Simulation summary

crystal  space group  case  functional  remark  result  measured
Sr3TeS2  C2/m  -  HSE06  -  theoretical least direct gap 3.18 eV  -
LaCaSi2H2  No. 38  -  r2SCAN  -  net moment 0.00 μB/atom  -
thallium hexafluoroaluminate  No. 148  -  r2SCAN+rVV10  -  bulk modulus 46 GPa  -
theta-TaN  P-6m2  -  PBE  -  volume 10.9 Å³/atom  volume 10.78 Å³/atom (diffraction)
AlMoO4  C2/m  -  r2SCAN+U  -  density 4.47 g/cm³  -
In2Sb2Se3Te3  Cm  sheet, 1 layer  PET-MAD-S 1.6+D3(BJ) (machine-learned potential)  -  cleavage energy 0.37 J/m2  -
ordered Ga0.5Al0.5Sb  No. 115  -  PBEsol  without LO-TO splitting  top optical phonon 325 cm-1  -
PO2  No. 9  -  HSE06  -  theoretical least direct gap 6.87 eV; density 2.34 g/cm³; energy above competing phases 31 meV/atom  PO2 (phase not stated): density 2.54 g/cm³ (294 K, orthorhombic)
zirconium platinum germanide ZrPtGe  No. 216  at 6 GPa  PET-OMAD-S (machine-learned potential)  -  volume 18.5 Å³/atom  ZrPtGe (Pnma) at ambient pressure: volume 16.91 Å³/atom (295 K, diffraction)
Cd2HgSeTe2  I-4m2  -  PBEsol  -  shear modulus (Hill average) 14.33 GPa; Young's modulus (Hill average) 38.86 GPa; elastic constant C11 69.09 GPa; elastic constant C12 27.91 GPa; elastic constant C13 39.01 GPa; elastic constant C33 54.11 GPa  -
ordered ZnS0.5Te0.5  No. 115  +2.4% isotropic strain within the (001) plane  PBEsol  -  bulk modulus 57 GPa  -
zirconium cobalt silicide ZrCoSi2  No. 63  -  PBE  -  net moment 0.00 μB/atom  -
nickel titanium fluoride NiTiF6  No. 163  -  r2SCAN+U  -  largest altermagnetic splitting 0.05 eV; lead of the best altermagnetic order over the best other 0.0 meV per magnetic atom  -
scandium magnesium rhodium phosphide ScMg4Rh6P6  No. 229  -  a learned potential, quasi-harmonic to first order, on a structure that the potential relaxed and DFT didn't  -  mean linear thermal expansion at 300 K by a learned potential 9.1 10⁻⁶/K; mean linear thermal expansion from 300 to 1000 K by a learned potential 9.8 10⁻⁶/K; mean Grüneisen parameter at 300 K by a learned potential 1.64; thermal pressure coefficient at 300 K by a learned potential 4.08 MPa/K; thermal expansion along a at 300 K by a learned potential 9.1 10⁻⁶/K; thermal expansion along b at 300 K by a learned potential 9.1 10⁻⁶/K  -
cadmium pyroantimonate  No. 227  -  DD-r2SCANH with spin-orbit coupling  -  excess of the least direct gap over the band gap by DD-r2SCANH 0.09 eV  -
manganese gallium germanide MnGaGe  No. 129  -  r2SCAN  -  density 6.75 g/cm³; cohesive energy 3.43 eV/atom; states at Fermi level 0.432 per eV per atom  -
rocksalt strontium monotelluride  -  -  PBEsol  without LO-TO splitting  top optical phonon 120 cm-1  -
cesium potassium molybdenum fluoride Cs2KMoF6  No. 225  -  r2SCAN  -  density 4.39 g/cm³; energy above competing phases -61 meV/atom; cohesive energy 4.26 eV/atom  density 4.32 g/cm³ (elpasolite, powder)
MgCrO4  Cmcm  temperature: 300  Boltzmann equation in r2SCAN  -  mean lattice thermal conductivity at 300 K by the Boltzmann equation in r2SCAN 9.70 W/(m K)  -
LiBa2YPb2  P-4m2  -  r2SCAN with spin-orbit coupling  -  inversion energy by r2SCAN (negative if inverted) 0.01 eV  -
rhombohedral strontium monouranate  -  -  PBE  -  density 7.71 g/cm³; cohesive energy 6.58 eV/atom  -
potassium metazirconate  No. 63  -  r2SCAN  -  mean electron mass 0.54 m_e  -
calcium magnesium bismuth arsenide CaMgBiAs  No. 139  -  r2SCAN+rVV10  -  width of the clear window above the lowest plasmon 0.00 eV; width of the hyperbolic range of photon energy 1.57 eV; chroma C* 12; lightness L* 57; redness a* 6; yellowness b* -11  -
RbYbI3  Pnma  -  r2SCAN+rVV10  -  density 5.27 g/cm³; energy above competing phases -16 meV/atom; cohesive energy 3.24 eV/atom  -
nickel palladium platinum germanide NiPdPtGe  No. 69  -  r2SCAN  -  net moment 0.00 μB/atom  -
PtCu intermetallic  No. 187  -  PBEsol  -  mean Fermi velocity 7.246 10⁵ m/s; Drude plasma energy (mean over directions) 6.929 eV; Drude plasma energy (in the basal plane) 7.643 eV; Drude plasma energy (along c) 5.214 eV; resistivity times mean free path, ρλ (mean over directions) 8.028 10⁻¹⁶ Ω m²; resistivity times mean free path, ρλ (in the basal plane) 6.835 10⁻¹⁶ Ω m²  -
NbLiO2F2  No. 5  -  r2SCAN+rVV10  -  energy of formation -3.10 eV/atom  -
hexagonal trilithium antimonide  -  -  PBE  -  theoretical smallest direct gap 1.815 eV  Li3Sb (Fm-3m): smallest direct gap 3.1 eV (film, optical)
bismuth tantalum sulfide BiTaS4  No. 8  two-dimensional (2D) nanosheet, 4 ML  PBE+D3(BJ)  -  cleavage energy 0.44 J/m2  -
rubidium molybdenum chloride Rb3Mo2Cl9  No. 160  -  r2SCAN  -  density 3.30 g/cm³; cohesive energy 3.52 eV/atom  -
In2Ga2PAs3  R3m  -  HSE06  -  theoretical band gap 0.34 eV  -
Pt4SeS3  P-4m2  -  r2SCAN with spin-orbit coupling  -  share of the conduction edge's spins on one axis in r2SCAN 50 %; spin splitting at the conduction edge in r2SCAN 4 meV; spin splitting at the valence edge in r2SCAN 0.000 meV; linear coefficient of the conduction edge's spin splitting in r2SCAN 0.10 eV Å; linear coefficient of the valence edge's spin splitting in r2SCAN 0.01 eV Å  -